First-principles data

Ba2TiS4 [Pnma, No. 62] | HSE06 | calculated band gap: 3.0 eV
Ti4MnAu3 [P4/mmm, No. 123] | MS0 | calculated band gap: 0.0 eV
AgCu2Bi4 [R-3m, No. 166], P = 3 GPa | HSE06 | calculated band gap: 0.0 eV
CuCrO3 [C2/m, No. 12] | HSE06 | calculated band gap: 0.1 eV
Ca3GeBr2 [Immm, No. 71] | HSE06 | calculated band gap: 0.6 eV
SbF3 [R-3, No. 148] | r2SCAN+rVV10 | calculated band gap: 5.1 eV; vs measured: SbF3 (Ama2): optical gap = 4.3 eV (UV-vis-NIR absorption edge)
HoIBr2 [C2/m, No. 12] | HSE06 (remark: 4f levels left out) | calculated band gap: 4.2 eV
AgMg2WO6 [P21/c, No. 14] | HSE06 | calculated band gap: 1.7 eV